Computed values

We ran r2SCAN meta-GGA on MnAl2CrN4 (space group I-4) and found that its largest atom-resolved magnetic moment is 3.59 μB, its magnetisation μ_0M is 0.00 T and its energy advantage of parallel spin alignment over the best alternative arrangement is -60 meV per magnetic atom.

We ran r2SCAN meta-GGA on TiVMnC (space group I4mm) and found that its largest atom-resolved magnetic moment is 2.03 μB, its magnetisation μ_0M is 0.08 T and its magnitude of the spin polarisation P at the Fermi energy is 6 %.

When FeCo7Cu2Te2 (space group P3m1) is calculated with r2SCAN meta-GGA (remark: the magnetic order is undecided), the largest atom-resolved magnetic moment is 3.02 μB, the magnetisation μ_0M is 0.00 T, the magnitude of the spin polarisation P at the Fermi energy is 0.00 % and the energy advantage of parallel spin alignment over the best alternative arrangement is -1 meV per magnetic atom.

We ran r2SCAN+U on Cu2NiO3 (space group Pmmn) and found that its largest atom-resolved magnetic moment is 1.65 μB, its magnetisation μ_0M is 0.00 T and its energy advantage of parallel spin alignment over the best alternative arrangement is -107 meV per magnetic atom.

When TaRe2Mn (space group Fm-3m) is calculated with r2SCAN meta-GGA, the largest atom-resolved magnetic moment is 3.17 μB, the magnetisation μ_0M is 0.43 T, the magnitude of the spin polarisation P at the Fermi energy is 63 % and the energy advantage of parallel spin alignment over the best alternative arrangement is 43 meV per magnetic atom.

When Fe2BeSi (space group I4/mmm) is calculated with r2SCAN meta-GGA, the largest atom-resolved magnetic moment is 1.55 μB, the magnetisation μ_0M is 0.00 T, the magnitude of the spin polarisation P at the Fermi energy is 0.00 % and the energy advantage of parallel spin alignment over the best alternative arrangement is -33 meV per magnetic atom.

When CaZrO (space group P3m1) is calculated with r2SCAN meta-GGA (remark: the magnetic order is undecided), the largest atom-resolved magnetic moment is 0.11 μB, the magnetisation μ_0M is 0.00 T, the magnitude of the spin polarisation P at the Fermi energy is 1 % and the energy advantage of parallel spin alignment over the best alternative arrangement is 3 meV per magnetic atom.

When PdCrSe3 (space group P21/c) is calculated with r2SCAN+rVV10, the largest atom-resolved magnetic moment is 2.79 μB, the magnetisation μ_0M is 0.32 T, the magnitude of the spin polarisation P at the Fermi energy is 2 % and the energy advantage of parallel spin alignment over the best alternative arrangement is 10 meV per magnetic atom.

When Eu2Pd3AuGa4 (space group P4mm) is calculated with r2SCAN meta-GGA (remark: the magnetic order is undecided), the largest atom-resolved magnetic moment is 6.82 μB, the magnetisation μ_0M is 0.00 T, the magnitude of the spin polarisation P at the Fermi energy is 0.00 % and the energy advantage of parallel spin alignment over the best alternative arrangement is -2 meV per magnetic atom.

When CrCl (space group I4/mmm) is calculated with r2SCAN meta-GGA, the largest atom-resolved magnetic moment is 4.15 μB, the magnetisation μ_0M is 0.00 T and the energy advantage of parallel spin alignment over the best alternative arrangement is -83 meV per magnetic atom.

We ran r2SCAN meta-GGA on BaMn2Ge2 (space group I4/mmm) and found that its largest atom-resolved magnetic moment is 3.92 μB, its magnetisation μ_0M is 0.00 T, its magnitude of the spin polarisation P at the Fermi energy is 0.00 % and its energy advantage of parallel spin alignment over the best alternative arrangement is -92 meV per magnetic atom. When it is measured, the ordered moment is 3.66 μB (for Mn, 2 K, neutron powder diffraction).

We ran r2SCAN meta-GGA on Sr2RuIO6 (space group Pmn21) and found that its largest atom-resolved magnetic moment is 0.86 μB, its magnetisation μ_0M is 0.00 T and its energy advantage of parallel spin alignment over the best alternative arrangement is -3 meV per magnetic atom.